Calculated properties

rubidium zirconium molybdenum oxide (Rb8ZrMo6O24) (C2/m) by r2SCAN -> energy above hull (E_hull) 0.0 meV/atom, atomisation energy per atom 5.29 eV atom⁻¹, ρ_calc 4.03 g/cm3
scandium nickel arsenide (Sc2NiAs2) (P6_3mc) by r2SCAN -> calculated band gap E_g 0.0 eV
CaIrAs (P213) by r2SCAN -> N(E_F) with SOC 0.20 per eV per atom
La3MnAlS7 (P63), (10-10) surface, ending in half a plane of Mn over S, from the bulk band edges by r2SCAN -> surface EA 2.7 eV
Ag2VO(P2O7) (P2_1/c) by r2SCAN+U -> energy above hull (E_hull) 0.0 meV/atom, ρ_calc 4.64 g/cm3
intermetallic ScZn2 (Imma) by r2SCAN -> unscreened intraband plasma energy 4.61 eV, minimum principal-axis bare plasma energy ħω_p,min 4.11 eV, lowest plasmon frequency 13.82 eV, Q_LSP (−ε′/ε″) at 633 nm 0.55, solar absorptivity of the opaque material 40 %, visible light transmittance of a 10 nm film 41 %
amorphous Ca70La30 by r2SCAN (remark: a learned potential made the glass; some cells are partly ordered; this method failed its lab check) -> thermal conductivity at 100 K 1.71 W/(m·K), thermal conductivity at 150 K 2.47 W/(m·K), thermal conductivity at 200 K 3.22 W/(m·K), thermal conductivity at 250 K 3.97 W/(m·K), thermal conductivity at 400 K 6.24 W/(m·K), thermal conductivity at 500 K 7.76 W/(m·K)
C8H4CuN2O4 (Pnma) by r2SCAN+rVV10 -> C–H nearest-neighbor distance 1.08 angstrom, C–O nearest-neighbor distance 1.22 angstrom, C–N nearest-neighbor distance 1.33 angstrom, Cu–O nearest-neighbor distance 1.97 angstrom
CaSnSiS4 (P2_1/m) by r2SCAN+rVV10 (remark: has imaginary modes) -> lowest phonon frequency ω_min (imaginary shown as negative) -74 1/cm, maximum phonon frequency 591 1/cm, highest zone-center longitudinal optical phonon frequency 591 1/cm
intermetallic SrCu4Ag8 (I4/mmm) by r2SCAN -> Cu 3d orbital occupancy per atom 9.8, occupied Cu 3d band center relative to the Fermi level -2.62 eV, Ag 4d orbital occupancy per atom 9.9, occupied Ag 4d band center relative to the Fermi level -4.99 eV
calcium tin oxide (Ca6Sn2O) (Fm-3m), Na_i defect by the study of a defect (r2SCAN, against HSE06's band edges) -> defect formation energy E_f (E_F at midgap, most favorable chemical potentials) 2.60 eV, interstitial formation energy at mid-gap (elemental reference) 2.60 eV
hafnium boride (Hf5B6) (Cmmm) by r2SCAN -> elastic constant C11 519 GPa, elastic constant C12 81.0 GPa, elastic constant C13 98.9 GPa, elastic constant C22 399 GPa, elastic constant C23 120 GPa, elastic constant C33 419 GPa
cesium uranium rhenium oxide (Cs2U3ReO12) (R-3m) by r2SCAN+U -> net spin moment 0.0 μ_B/atom
zinc gallium aluminum oxide (ZnGaAlO4) (Imma), neutral V_Ga defect, Ga-rich by r2SCAN -> ΔE_f without atomic relaxation 10.33 eV, ΔM_tot 3 μ_B
(10-14)-oriented strontium titanate surface (R-3c), O termination above SrTiO, from the bulk band edges by HSE06 -> surface EA 3.8 eV [observed: SrTiO3 (perovskite, Pm-3m): surface electron affinity 4.1 eV (single crystal)]
C11b HfPd2 by r2SCAN -> N(E_F) with SOC 0.59 per eV per atom
barium strontium lead selenide (Ba2SrPbSe4) (P2/m) by r2SCAN+rVV10 -> valence-band separation E_v1 − E_v2 0.38 eV
CaSc2Ni3 (P4/mmm) by r2SCAN -> ε_2^inter(0.5 eV) 47, ε_2^inter(0.75 eV) 34, ε_2^inter(1 eV) 26, ε_2^inter(1.25 eV) 15, ε_2^inter(1.5 eV) 9.4, ε_2^inter(2 eV) 8.2
CaPt2Al9 (I41/amd) by r2SCAN -> 400–700 nm absorption cross section per volume of a sphere in water in the small-particle limit 11 μm²/μm³, 700–1350 nm absorption cross section per volume of a sphere in water in the small-particle limit 2.9 μm²/μm³
SrCaAlTaO6 (I-4), ion: Mn2+, site: Ca by r2SCAN+U, scaled to measurement -> Mn²⁺ luminescence energy from r2SCAN+U 1.80 eV
yttrium rhodium iridium germanide (Y2RhIrGe2) (Pmc2_1) by r2SCAN -> ε_2^inter(3 eV) 14, ε_2^inter(5 eV) 8.4
Rb5CuO2Te (P4/mmm) by PBEsol -> formation energy per atom -1.1 eV atom⁻¹
Ba2Rh3PdSb4 (P-4m2) by r2SCAN -> unscreened intraband plasma energy 3.94 eV, minimum principal-axis bare plasma energy ħω_p,min 2.55 eV, lowest plasmon frequency 12.62 eV, Q_LSP (−ε′/ε″) at 633 nm 0.26, solar absorptivity of the opaque material 44 %, visible light transmittance of a 10 nm film 49 %
C16H4N2S2F6 (P-1) by r2SCAN+rVV10 -> C 2p orbital occupancy per atom 2.5, C 2p-band center vs. VBM (occupied states) -5.84 eV, H 1s orbital occupancy per atom 0.7, H 1s-band center vs. VBM (occupied states) -6.72 eV, N 2p orbital occupancy per atom 3.5, N 2p-band center vs. VBM (occupied states) -4.13 eV